Computed values

B2NP (Pmm2), under an applied pressure of 0.5 GPa by mBJ => hole effective mass m_h* harmonically averaged over directions 0.554 m0
BaMn(CO3)F2 (P63/m) by r²SCAN => density 4.69 g/cm^3, formation energy with respect to competing phases 5 meV per atom, cohesive energy 5.55 eV per atom
NbWTe4 (Pmn2_1), two-dimensional (2D) nanosheet, 2-layer-thick film by LDA => cleavage energy 0.4 J m-2
TiMoC (P3m1) by PW91 => near-Fermi-level density of states (DOS, window half-width ≈ 0.2 eV) 0.616 states/eV per atom, mean magnitude of the group velocity on the Fermi surface 2.062 10⁵ m/s
BeMnCl4 (I-4), double counting: following, kelvin: 600 by PBEsol+DMFT at 600 K => DMFT magnetic-ion character of the band-edge states (lesser of the two edge values, 0 if there is no gap or a broad band defines it) 35 %, mean long-time local moment on manganese in dynamical mean-field theory 4.9 Bohr magnetons
LiFeSe2 (I-42d) by r²SCAN => density 3.97 g/cm^3, cohesive energy 3.62 eV per atom
Co4As3S5 (R3) by r²SCAN => ΔH_f -0.4 eV per atom
hcp yttrium (P6_3/mmc) by r²SCAN => min. optical phonon freq. at Γ (imag. as negative) 84.51 cm-1, ρ_ph(300 K) in the ab plane 90.27 μΩ cm, phonon contribution to the c-axis resistivity at room temperature 37.15 μΩ cm, electron-phonon coupling parameter 0.721, mean free path l_e of conduction electrons at room temperature 1.948 nm [measured: resistivity 72.5 μΩ cm (in the basal plane, 295 K, handbook value), resistivity 35 μΩ cm (α, hcp, along c, 298 K), electron–phonon coupling constant 0.3 (α)]